DFT results

Q: What does r2SCAN+rVV10 give for ordered MgTe0.8Se0.2 (space group P3m1, trigonal) (absolute temperature 300 K)?
A: The lattice thermal conductivity is 7.5 W/mK, the phonon thermal conductivity of the isotopically pure crystal is 7.8 W/mK, the κph with boundary scattering for 100 nm grains is 4.0 W/mK, the phonon thermal diffusivity is 6.2 mm²/s, the ρc_v is 1.22 MJ/(m³ K) and the heat-capacity-weighted anharmonic phonon linewidth as a percentage of frequency is 1.1.

Task: estimate the DFT-r2SCAN result for Rb2LiPO4 (space group Cmc2_1, orthorhombic) (absolute temperature 300 K).
Answer: lattice thermal conductivity 1.3 W/mK, phonon thermal conductivity of the isotopically pure crystal 1.3 W/mK, κph with boundary scattering for 100 nm grains 1.1 W/mK, phonon thermal diffusivity 0.66 mm²/s, ρc_v 1.94 MJ/(m³ K) and heat-capacity-weighted anharmonic phonon linewidth as a percentage of frequency 4.1

Task: estimate the DFT-r2SCAN result for BaMnO2Se (space group Cmcm, orthorhombic) (absolute temperature 300 K).
Answer: a-axis lattice thermal conductivity 6.1 W/mK, lattice thermal conductivity κl in the b direction 2.4 W/mK and lattice thermal conductivity along the c axis 16 W/mK

Task: estimate the r2SCAN+rVV10 result for ZnSnAs2 (space group P-4m2) (at 300 K).
Answer: a-axis lattice thermal conductivity 22 W/mK, lattice thermal conductivity κl in the b direction 22 W/mK and lattice thermal conductivity along the c axis 19 W/mK
In experiments on ZnSnAs2 (I-42d), the thermal conductivity is 5.6 W/(m K) (polycrystal, 300 K, flash thermal diffusivity). In experiments on ZnSnAs2 (chalcopyrite, I-42d), the thermal conductivity is 15 W/(m K) (300 K).

Q: What does DFT-r2SCAN give for Sc6WO12 (space group R-3) (at 600 K)?
A: The lattice thermal conductivity is 3.4 W/mK, the phonon thermal conductivity of the isotopically pure crystal is 3.4 W/mK, the κph with boundary scattering for 100 nm grains is 2.8 W/mK, the phonon thermal diffusivity is 0.99 mm²/s, the ρc_v is 3.37 MJ/(m³ K) and the heat-capacity-weighted anharmonic phonon linewidth as a percentage of frequency is 6.0.

Q: What does DFT-r2SCAN give for Na3Sr2TaO6 (space group C2/m, monoclinic) (absolute temperature 600 K)?
A: The a-axis lattice thermal conductivity is 2.8 W/mK, the lattice thermal conductivity κl in the b direction is 2.4 W/mK and the lattice thermal conductivity along the c axis is 2.0 W/mK.

Q: What does DFT-r2SCAN give for Cr3Pt (space group Pm-3n, cubic) (absolute temperature 300 K) (remark: metallic, and in good metals electrons carry most of the heat; the lattice part leaves out scattering by electrons, so may be too high)?
A: The lattice thermal conductivity is 12 W/mK, the phonon thermal conductivity of the isotopically pure crystal is 13 W/mK, the κph with boundary scattering for 100 nm grains is 7.7 W/mK, the phonon thermal diffusivity is 4.4 mm²/s, the ρc_v is 2.77 MJ/(m³ K) and the heat-capacity-weighted anharmonic phonon linewidth as a percentage of frequency is 0.48.

Task: estimate the DFT-r2SCAN result for BaPtRuO6 (space group P312, trigonal) (absolute temperature 600 K) (remark: metallic, and in good metals electrons carry most of the heat; the lattice part leaves out scattering by electrons, so may be too high).
Answer: lattice thermal conductivity 2.5 W/mK, phonon thermal conductivity of the isotopically pure crystal 2.5 W/mK, κph with boundary scattering for 100 nm grains 2.2 W/mK, phonon thermal diffusivity 0.97 mm²/s, ρc_v 2.56 MJ/(m³ K) and heat-capacity-weighted anharmonic phonon linewidth as a percentage of frequency 3.6

Task: estimate the DFT-r2SCAN result for La(CO3)(OH) (space group P2_12_12_1, orthorhombic) (absolute temperature 300 K).
Answer: lattice thermal conductivity 1.8 W/mK, phonon thermal conductivity of the isotopically pure crystal 1.8 W/mK and ρc_v 2.26 MJ/(m³ K)

Q: What does DFT-r2SCAN give for Cs2LiPO4 (space group Cmc21) (at 300 K)?
A: The lattice thermal conductivity is 1.2 W/mK, the phonon thermal conductivity of the isotopically pure crystal is 1.2 W/mK, the κph with boundary scattering for 100 nm grains is 0.96 W/mK, the phonon thermal diffusivity is 0.67 mm²/s, the ρc_v is 1.73 MJ/(m³ K) and the heat-capacity-weighted anharmonic phonon linewidth as a percentage of frequency is 4.2.

Q: What does r2SCAN+rVV10 give for Cs2S (space group Pnma) (at 300 K)?
A: The a-axis lattice thermal conductivity is 0.45 W/mK, the lattice thermal conductivity κl in the b direction is 0.54 W/mK and the lattice thermal conductivity along the c axis is 0.56 W/mK.

Q: What does r2SCAN+rVV10 give for zinc-blende InP (space group F-43m, cubic) (absolute temperature 600 K)?
A: The lattice thermal conductivity is 25 W/mK, the phonon thermal conductivity of the isotopically pure crystal is 25 W/mK, the κph with boundary scattering for 100 nm grains is 8.9 W/mK, the phonon thermal diffusivity is 16 mm²/s, the ρc_v is 1.58 MJ/(m³ K) and the heat-capacity-weighted anharmonic phonon linewidth as a percentage of frequency is 0.86.

Q: What does r2SCAN+rVV10 give for Ag3(CO3)2 (space group P-1, triclinic) (absolute temperature 300 K)?
A: The lattice thermal conductivity is 1.4 W/mK, the phonon thermal conductivity of the isotopically pure crystal is 1.4 W/mK, the κph with boundary scattering for 100 nm grains is 1.3 W/mK, the phonon thermal diffusivity is 0.62 mm²/s, the ρc_v is 2.25 MJ/(m³ K) and the heat-capacity-weighted anharmonic phonon linewidth as a percentage of frequency is 7.5.

Task: estimate the DFT-r2SCAN result for CuSeO4 (space group Pnma, orthorhombic) (absolute temperature 300 K).
Answer: a-axis lattice thermal conductivity 2.9 W/mK, lattice thermal conductivity κl in the b direction 2.6 W/mK and lattice thermal conductivity along the c axis 2.2 W/mK

Q: What does DFT-r2SCAN give for MgScCrS4 (space group Imma, orthorhombic) (absolute temperature 300 K)?
A: The a-axis lattice thermal conductivity is 14 W/mK, the lattice thermal conductivity κl in the b direction is 13 W/mK and the lattice thermal conductivity along the c axis is 13 W/mK.

Q: What does DFT-r2SCAN give for ScNbO4 (space group C2/m, monoclinic) (absolute temperature 300 K)?
A: The lattice thermal conductivity is 9.3 W/mK, the phonon thermal conductivity of the isotopically pure crystal is 9.3 W/mK, the κph with boundary scattering for 100 nm grains is 6.2 W/mK, the phonon thermal diffusivity is 4.1 mm²/s, the ρc_v is 2.27 MJ/(m³ K) and the heat-capacity-weighted anharmonic phonon linewidth as a percentage of frequency is 2.1.